Simulation summary

According to PBEsol, La6Ga24Sb29 (P-3m1) has a heat of formation of -0.33 eV/atom.

At the r²SCAN+rVV10 level, orthorhombic K$_{2}$EuI$_{4}$ (Pbam, No. 55) shows a 3p orbital population per K atom (occupied states) of 6.0, an occupied K 3p band centre relative to the VBM of -15.25 eV, a 5d orbital population per Eu atom (occupied states) of 1.2, a 4f orbital population per Eu atom (occupied states) of 7.0, an occupied Eu 4f band centre relative to the VBM of -0.05 eV and a 5p orbital population per I atom (occupied states) of 5.5.

At the r2SCAN level, hexagonal Sc$_{3}$RuRh$_{2}$Al$_{3}$ (P$\bar{6}$2m, No. 189) shows a heat of formation of -0.82 eV/atom.

According to revTPSS, rhombohedral CsMgH$_{3}$ (R$\bar{3}$m, No. 166) (remark: doubtful: it includes the strain energy of another functional's geometry) has a heat of formation of -0.35 eV/atom.

According to r2SCAN, Sr2ScIrO6 (C2/m) has a heat of formation of -2.64 eV/atom.

According to r²SCAN with HSE06 band edges, Cu on Zn's site in Cu2ZnSiS4 (Pc) (in the growth that favours it most) (remark: further charges may be stable) has a formation energy E$_{f}$ of the defect with charge -1 for a Fermi level at the top of the valence band of 1.07 eV and a formation energy E$_{f}$ of the defect with charge -3 for a Fermi level at the top of the valence band of 7.35 eV.

At the r²SCAN+SOC level, RuP (Immm) shows a V/N of 13.6 Å³ per atom.

According to r²SCAN + spin-orbit coupling, electrons in lacroixite (NaAl(PO$_{4}$)F) has a Seebeck coefficient at 600 K and a carrier concentration of 1e+18 cm⁻³ of -489 μV/K, a Seebeck coefficient at 600 K and a carrier concentration of 1e+19 cm⁻³ of -294 μV/K and a Seebeck coefficient at 600 K and a carrier concentration of 1e+20 cm⁻³ of -121 μV/K.

At the r²SCAN with HSE06 band edges level, titanium-site aluminum in monoclinic Ti$_{3}$O$_{3}$N$_{2}$ (Cm, No. 8) (Wyckoff position 2a (0, 0, 0)) (remark: further charges may be stable) shows an emission bandwidth at 300 K for electron capture by a center of charge 0 of 0.57 eV.

According to r²SCAN+rVV10, hexagonal BaAgSb (P$\bar{6}$m2, No. 187) has a m$_{h}$* (ab plane) of 0.13 m0 and a hole eff. mass (c direction) of 0.65 m0.

When CaSnO3 (perovskite type, Pnma) is measured, the density is 5.572 g/cm³ (X-ray cell volume). According to r2SCAN, rhombohedral CaSnO$_{3}$ (R$\bar{3}$, No. 148) has a density of 5.14 g/cm³, a decomposition energy (negative if stable) of 12 meV/atom and an E$_{coh}$ of 5.23 eV/atom.

According to r2SCAN, interstitial phosphorus diffusion in polar orthorhombic HfO$_{2}$ (-1 charge state) (remark: this method missed its lab check) has a migration barrier along [1 0 0] of 0.67 eV.

At the r2SCAN level, the (22-1) surface of MgWO4 (P2/c) (ending in 0.5 O (out of MgWO4) over MgWO3.5 (out of MgWO4) and MgWO4) shows a calculated band gap at the surface of 3.18 eV.

According to G0W0 with the Bethe-Salpeter equation (from r²SCAN), Be2PtS3 (P-4m2) has a lowest G₀W₀-BSE excitation energy at Q = 0 of 2.46 eV and a calculated E$_{b}$ of the optical-gap exciton of 0.22 eV.

According to r2SCAN, tetragonal SrZn$_{3}$Al$_{4}$ (P4/mmm, No. 123) has a Fermi-level density of states of 0.25 per eV per atom.

According to r²SCAN+U, monoclinic Ca$_{2}$V(HPO$_{4}$)$_{2}$(PO$_{4}$)·H$_{2}$O (C2/c, No. 15) has a shortest H–O distance of 0.98 Å, a shortest P–O distance of 1.52 Å, a shortest V–O distance of 1.97 Å and a shortest Ca–O distance of 2.26 Å.

According to r²SCAN+rVV10, SrAgSCl (R-3m) has a m$_{h}$* (ab plane) of 2.5 m0 and a hole eff. mass (c direction) of 13 m0.

In the lab, Ag2Se (P212121) shows a band gap of 0.2 eV (polycrystal). In the lab, Ag2Se (naumannite, P212121) shows a density of 8.24 g/cm³ (calculated from X-ray cell). At the HSE06 level, monoclinic Ag$_{2}$Se (C2/m, No. 12) shows a calculated minimum direct energy gap of 2.32 eV, a density of 5.86 g/cm³ and a decomposition energy (negative if stable) of 6 meV/atom.

At the r²SCAN+rVV10 level, Im-3m Nb(100) on R-3 CaMgC2O6(10-14) shows a closest atomic contact across the interface of 2.13 Å and an interface dipole potential step ΔV of 0.86 eV.

According to PBEsol, a (001) film of RbTiSe2 (about 8 Å thick (on the ordered crystal's own axes), with S for the outermost Se) has a maximum atom-resolved spin moment of 0.717 μ_B.

According to r2SCAN, the (112) surface of Nd3Pt8Ga3 (C2/m) has a workfunction of 4.13 eV.

At the r²SCAN with HSE06 band edges level, an antimony-on-calcium antisite in rosiaite-type CaSb$_{2}$O$_{6}$ (under the most favorable growth conditions for the defect) shows a formation energy ΔE$_{f}$ with the Fermi level at the center of the bandgap of -0.08 eV.

At the HSE06 level, rhombohedral EuPuN$_{2}$ (R$\bar{3}$m, No. 166) shows a calculated electronic band gap of 0.00 eV.

According to r2SCAN, tetragonal Fe$_{3}$ZnAl$_{4}$ (P4/mmm, No. 123) has a Re ε$_{r}$ at 633 nm wavelength of 6.6 and a dielectric loss factor ε″ at 633 nm wavelength of 24.